CsCl-type ZrRu, -1.5% biaxial strain in the (001) plane
functional: WC
volume: 16.7 Å³/atom
observed: unstrained ZrRu (Pm-3m): volume 17.16 Å³/atom (diffraction)

K$_3$SbS$_4$ in I-43m
functional: DFT-HSE06
calculated minimum direct band gap: 3.44 eV

CePtAl4 in Cmcm
functional: DFT-r2SCAN
max. atomic moment: 0.87 μ_B
saturation magnetization: 0.00 T
magnitude of the spin polarisation of the Fermi-level density of states: 0.0 %
energy by which FM order is favored over the best competing order: -39 meV per magnetic atom

B1 YS
functional: DFT-r2SCAN
electronic density of states near the Fermi level (within about 0.2 eV): 0.439 states/eV per atom
avg. Fermi velocity v$_F$: 9.025 10⁵ m/s

beta-Zn2P2O7 in C2/m
functional: DFT-HSE06
calculated minimum direct band gap: 6.53 eV

Ta$_2$C, slab model of the (10-10) surface, about 8 Å thick, with Nb for the outermost Ta
functional: DFT-PBEsol
electronic density of states near the Fermi level (within about 0.2 eV): 0.766 states/eV per atom

ZnO (dopant: Li, doping density: 10^18/cm³, growth: 1300 °C at anion share 1)
functional: r2SCAN
Fermi level at 300 K: 0.172 eV
acceptor level above the valence band maximum: 0.234 eV
log₁₀(solubility/cm⁻³): 21.21
thermodynamic supersaturation: -1.66 eV

LaZn$_5$ in P6/mmm
functional: PET-OMAD-S (machine-learned potential)
C44: 48.24 GPa
isotropic Poisson ratio (VRH): 0.287
longitudinal wave speed c$_L$ in a polycrystal: 4.175 km/s
transverse sound velocity v$_t$ of the polycrystalline aggregate: 2.281 km/s
Θ$_D$ (elastic): 292.6 K

LiYPb in F-43m
functional: DFT-r2SCAN
mass density: 6.91 g/cm3
decomposition energy (negative if stable): 212 meV per atom
atomisation energy per atom: 3.31 eV per atom
DOS at the Fermi level: 0.12 per eV per atom

BeCO$_3$ in Cc
functional: r2SCAN+rVV10
mass density: 2.19 g/cm3
atomisation energy per atom: 6.04 eV per atom

PbICl in Pnma
functional: DFT-r2SCAN
high-frequency dielectric constant ε$_∞$ (r2SCAN): 6.65

NaBC in R3m
functional: r2SCAN+rVV10
ΔE$_f$: -0.02 eV per atom

WO$_2$F$_2$ in Fmm2
functional: r2SCAN+rVV10
static dielectric constant κ: 9.0

LaPdBi in P63mc, (10-13) surface
functional: r2SCAN+rVV10
surface energy σ: 1.11 J m⁻²

(001) ordered Hf$_{0.5}$Zr$_{0.5}$O$_2$ surface in P2$_1$, 15.8 Å film
functional: HSE06@PBE
calculated band gap: 4.45 eV

Sr$_2$MgB$_2$S$_6$ in C2/m
functional: DFT-PBE
calculated band gap: 1.59 eV

BeCl$_2$ in P-3m1, 2D sheet, 2 layers
functional: PBE+D3(BJ)
cleavage energy E$_{cl}$: 0.23 J m⁻²

Na$_2$PbHg$_3$Cl$_{12}$ in P2/m
functional: HSE06+D3
calculated minimum direct band gap: 2.79 eV
mass density: 4.38 g/cm3
decomposition energy (negative if stable): 43 meV per atom

Cs$_2$TlBiCl$_6$ in R-3
functional: DFT-HSE06
calculated minimum direct band gap: 3.08 eV

Hf$_2$MoTiN$_4$ in I4/mmm
functional: DFT-PBEsol
electronic density of states near the Fermi level (within about 0.2 eV): 0.564 states/eV per atom
arithmetic mean of the Voigt and Reuss shear moduli: 154.0 GPa
Young's modulus (Voigt–Reuss–Hill average): 394.7 GPa
C11: 619.7 GPa
C12: 148.0 GPa
C13: 124.7 GPa

beta-Sn, +4.5% biaxial strain in the (001) plane
functional: GFN1-xTB (tight binding)
volume: 24.1 Å³/atom
observed: unstrained Sn (I41/amd): volume 27.06 Å³/atom (298 K, diffraction)

Ba2ZnF6 in Cmce
functional: DFT-HSE06
magnetic moment per atom: 0.00 μ_B/atom

NbVF$_6$ in P1
functional: r2SCAN+U
mass density: 3.70 g/cm3

AlB2-type TiB2 in P6/mmm, -4.5% biaxial strain in the (0001) plane
functional: WC
electronic density of states near the Fermi level (within about 0.2 eV): 0.113 states/eV per atom
strain energy per atom: 81.23 meV per atom
mean in-plane stress σ$_∥$ (positive = tensile): -36.88 GPa

LuYHg$_2$ in Fm-3m
functional: DFT-r2SCAN
volume: 24.6 Å³/atom

BiSbSe$_3$, 2D sheet, two layers, turned 180°, Se over Bi
functional: DFT (LDA)
remark: doubtful: it includes the strain energy of another functional's geometry
interlayer binding energy of the bilayer: 0.261 J m⁻²

CsCl-type RhMg in Pm-3m
functional: rev-vdW-DF2
free-carrier plasma energy averaged over all directions: 6.940 eV
bulk resistivity × MFP, directional mean: 7.789 10⁻¹⁶ Ω m²

ZrSnSe$_3$ in Pnma
functional: r2SCAN+rVV10
magnetic moment per atom: 0.00 μ_B/atom

LuPd$_2$Sn in Fm-3m
functional: DFT-r2SCAN
ΔE$_f$: -0.89 eV per atom

AgNO$_3$·H$_2$O in C2
functional: r2SCAN+D4
ΔE$_f$: -0.58 eV per atom

Cs$_2$MgH$_4$ in Pnma
functional: DFT-HSE06
calculated band gap: 4.86 eV

Sr$_2$RhNbO$_6$ in P2$_1$/c
functional: DFT-PBE
ΔE$_f$: -2.40 eV per atom